Within HSE06 with spin–orbit coupling, holes in Au2P3 (C2/m) is found to have a thermoelectric power at room temperature and a carrier density of 1e+18 cm⁻³ of -12 μV K⁻¹, a thermoelectric power at room temperature and a carrier density of 1e+19 cm⁻³ of 20 μV K⁻¹, a thermoelectric power at room temperature and a carrier density of 1e+20 cm⁻³ of 70 μV K⁻¹ and a thermoelectric power at room temperature and a carrier density of 1e+21 cm⁻³ of 24 μV K⁻¹.
Within r²SCAN, Mg3Rh2Ag2 (Cmmm) is found to have a plasma frequency of 5.50 eV, a root-mean-square Fermi velocity of 7.95 ×10⁵ m/s, a product of resistivity and mean free path of 13.5 ×10⁻¹⁶ Ω m², a minimum plasma energy ħω_p of 5.36 eV, a largest principal plasma frequency of 5.60 eV and a resistivity–mean free path product along the best axis of 12.5 ×10⁻¹⁶ Ω m².
Within r²SCAN+rVV10, Cs2Pd3PtSe6 (R-3m) is found to have a ρ_calc of 6.28 g cm⁻³, an E_hull (compound itself excluded from the hull) of 4 meV per atom and a cohesive energy (E_coh) of 3.83 eV per atom.
Within r²SCAN, SrAcCu2F8 (I-4) is found to have a N(E_F) with SOC of 0.85 per eV per atom.
Within revTPSS, LaMg6Al2 (P4/mmm) (remark: doubtful) is found to have a density of states within about 0.2 eV of the Fermi energy of 0.389 states/eV per atom.
Within r²SCAN, B25Fe64Ge11 metallic glass (remark: a learned potential made the glass; this method failed its lab check) is found to have a phonon thermal conductivity at room temperature of 0.78 W/(m·K).
Experiment gives BaAg2SiS4 (I-42m) a smallest direct gap of 2.7 eV (powder, diffuse reflectance). Within r²SCAN+rVV10, BaAg2SiS4 (I-42m) is found to have a computed minimum direct band gap of 1.88 eV.
Sr4ScIn5 (P4/mmm) was studied in r²SCAN, where its 400–700 nm absorption cross section per volume of a sphere in water in the small-particle limit equals 25 μm²/μm³ and its 700–1350 nm absorption cross section per volume of a sphere in water in the small-particle limit equals 7.0 μm²/μm³.
Within r²SCAN with spin–orbit coupling, Cs3Au2Br (P4/mmm) is found to have a valence-band spin splitting Δ_v of 0.00 meV, a valence-band spin-splitting constant of 0.00 eV Å, a conduction-band spin splitting of 0.00 meV and a linear spin-splitting coefficient of the conduction band of 0.00 eV Å.
Within r²SCAN+SOC, Nb2WMo9 (Immm) (remark: doubtful) is found to have a NbMo3–WMo3 mixing energy (Immm endmembers as reference) of -3.029 meV per atom.
Measurements on Zr3N4 (I-43d) find a volume of 10.94 Å³/atom (diffraction). orthorhombic trizirconium tetranitride was studied in r²SCAN+D4, where its atomic volume equals 12.3 Å³/atom.
Within r²SCAN, Cu7Ag (Fm-3m) is found to have a shear elastic modulus of 44.8 GPa, a Young's modulus of 122 GPa, a Poisson's ratio ν of 0.37, a ρ_calc of 9.38 g cm⁻³, a B of 152 GPa and a universal elastic anisotropy index of 2.7.
Within HSE06@PBE, NaLiSn4Cl10 (I422) (at 4 GPa) is found to have a computed minimum direct band gap of 3.546 eV.
LiMn4Ge3Te8 (P4mm) was studied in r²SCAN, where its largest site-resolved magnetic moment equals 4.12 Bohr magnetons, its μ_0M equals 0.00 T, its absolute DOS spin polarization at E_F equals 0.00 % and its E(lowest non-FM order) − E(FM) equals -427.4 meV per magnetic atom.
Within TASK, MgCdHg3Se5 (R3m) is found to have a hole conductivity effective mass (directional harmonic mean) of 0.179 mₑ.
L12 HfRh3 was studied in r²SCAN, where its root-mean-square displacement of Hf along one axis at 0 K equals 0.030 Å and its root-mean-square displacement of Rh along one axis at 0 K equals 0.033 Å.